DFT results

crystal & symmetry & system & functional & remark & result & experimental value \\
\hline
RbIO4 & I41/a & - & G0W0 with spin-orbit coupling & - & calculated band gap 6.08 eV & - \\
S1 Se1 Sn1 & No. 11 & - & r²SCAN+rVV10 & - & mass density 5.13 g/cm3; formation energy ΔEcp relative to the most competing phases 6 meV/atom; energy of cohesion 3.56 eV atom⁻¹ & - \\
Au1 Cs1 Se1 & No. 63 & +0.75% equibiaxial strain in (001) & DFT-r2SCAN & - & softest optical mode frequency at q = 0 (negative if unstable) 12.00 cm-1 & - \\
Ca1 F6 K2 Mg1 & No. 225 & - & HSE06@PBE & - & calculated band gap 9.00 eV & - \\
Ru1 Sc6 Te2 & No. 189 & - & DFT-PBE & - & mass density 5.19 g/cm3; formation energy ΔEcp relative to the most competing phases -22 meV/atom; energy of cohesion 4.76 eV atom⁻¹; DOS(EF) 1.07 per eV per atom & - \\
Cd1 Zr3 & No. 123 & - & anisotropic Eliashberg theory in PBEsol & - & critical temperature within the anisotropic Migdal–Eliashberg formalism 1.9 K & - \\
CaPb2F6 & P-3m1 & - & r²SCAN, of the electrons alone, at long wavelengths & - & refraction index 1.695; Δn 0.013 & - \\
Cu2Te & Fm-3m & - & HSE06, of the electrons alone, at long wavelengths & - & Δn 0.000; refraction index 3.580 & - \\
GaAl2P3 & P3m1 & (11-20) surface, 3.9 Å film & DFT-PBEsol & - & E_vac − E_VBM 5.88 eV & - \\
GaP with 25% GaAs, doped with 10^17.25 cm⁻³ Be, grown at 600 °C with anion share 0.7 and 10^−1 bar of hydrogen, annealed at 475 °C & - & - & VASP (PBEsol with hybrid band edges) & in holes, at the solubility limit & base-10 logarithm of the doping limit per cm³ 18.33 & - \\
Mn2AsCl & P4mm & - & r²SCAN+U+rVV10 & - & mass density 4.25 g/cm3 & - \\
Cu2PtBr6 & P-31m & - & r²SCAN+rVV10, averaged at 300 K & - & ⟨mh*⟩ 0.99 m_0 & - \\
Lu & No. 194 & - & PET-OMAD-S (machine-learned potential) & - & compression modulus 48 GPa & bulk modulus 47.6 GPa (CRC handbook value) \\
UPd2Al3 & P6/mmm & - & DFT-PBE & - & mass density 8.31 g/cm3; formation energy ΔEcp relative to the most competing phases 75 meV/atom; energy of cohesion 4.58 eV atom⁻¹; DOS(EF) 0.94 per eV per atom & - \\
Zn2STe & P3m1 & -2.25% uniaxial strain along [1-100], other dimensions held & DFT-PBEsol & doubtful: the gap is so narrow that the bands may be crossed or inverted & calculated minimum vertical band gap 0.109 eV & - \\
GaSe & C2/m & - & r²SCAN+rVV10 & - & largest principal effective mass of holes 1.78 m_0; separation ΔE between the top valence band and the next lower band at the hole band edge 1.17 eV; smallest splitting between the lowest and next conduction bands near the conduction band minimum 0.52 eV; minimum energy spacing between the highest and second-highest valence bands near the band edge 1.07 eV; hole effective mass averaged in the layer plane 0.27 m_0 & GaSe (phase not stated): hole mass 0.5 m_e (density-of-states, approximate value, p-type, Hall constant) \\
Ca1 Cu2 Te2 & No. 164 & - & DFT-HSE06 & - & calculated minimum direct energy gap 2.24 eV & - \\
In1 Y3 & No. 194 & - & DFT-r2SCAN & - & net spin moment 0.46 μB/atom & - \\
Ni4 Si1 Y1 & No. 65 & element: H & DFT-r2SCAN & - & mean binding energy of hydrogen in the interstices 0.20 eV atom⁻¹; volume expansion upon H insertion 8.0 %; hydrogen atoms accommodated per host formula unit 2; magnitude of the volume change per added H atom 3.2 Å^3; avg. E_bind of H inserted into the host 0.20 eV & - \\
Na1 P1 Si1 & No. 160 & - & DFT-PBE & - & calculated minimum direct energy gap 1.61 eV & - \\
Cu2 P2 Zr1 & No. 164 & - & DFT-r2SCAN & - & electrical resistivity at 300 K 22.8 μΩ cm & - \\
Hf3 O4 Zr9 & No. 155 & - & r²SCAN+rVV10 & - & majority-minus-minority spin polarisation of the current 0.0 %; rms Fermi velocity 2.42 10⁵ m/s; minimum plasma frequency over all directions 1.36 eV; ρ × λ 45.4 10⁻¹⁶ Ω m²; resistivity–mean free path product along the most favorable axis 29.1 10⁻¹⁶ Ω m²; highest ρλ among the transport axes 63.1 10⁻¹⁶ Ω m² & - \\
Fe2 Mn1 P6 & No. 58 & - & DFT-PBE & - & formation energy ΔEcp relative to the most competing phases 19 meV/atom; DOS(EF) 0.28 per eV per atom & - \\
Ba2 Fe1 O6 Ta1 & No. 65 & - & r²SCAN+U & - & mass density 7.49 g/cm3; formation energy ΔEcp relative to the most competing phases 10 meV/atom & - \\
Ag2 Te1 & No. 11 & - & DFT-PBE & - & calculated band gap 2.13 eV & Ag2 Te1 (P21/c): band gap 0.03 eV (p-type sample, from transport analysis assuming acoustic phonon scattering (r = 0)) \\
Cs1 I6 Nb1 & No. 216 & - & r²SCAN+rVV10 & - & formation energy per atom -0.82 eV atom⁻¹ & - \\
Ga1 N2 Y1 & No. 115 & - & DFT-PBEsol & without LO-TO splitting & highest phonon wavenumber at q = 0 (without LO–TO splitting) 601 cm-1 & - \\
O6 Sn1 Sr2 Zr1 & No. 38 & - & PBE0 & - & calculated band gap 5.09 eV & - \\
2H-LiNbS2 & - & - & PBE0@PBE & - & calculated minimum vertical band gap 2.778 eV & - \\
ZrPdSi & F-43m & - & DFT-r2SCAN & - & formation energy per atom -0.85 eV atom⁻¹ & - \\
4H-Ag & No. 194 & - & EAM (force field) & - & single-crystal elastic constant C44 23.44 GPa; VRH Poisson's ratio 0.369; polycrystalline P-wave velocity 3.711 km s⁻¹; transverse sound velocity vt of the polycrystalline aggregate 1.689 km s⁻¹; ΘD (elastic) 219.8 K & Ag (Fm-3m): Poisson's ratio 0.37 (polycrystal, 295 K), longitudinal speed of sound 3.6 km/s (approximate), transverse speed of sound 1610 m/s (298 K), Debye temperature 225 K (compiled low-temperature limit) \\
cubic perovskite SrFeO3 & - & - & DFT-PBE & - & formation energy per atom -1.99 eV atom⁻¹ & - \\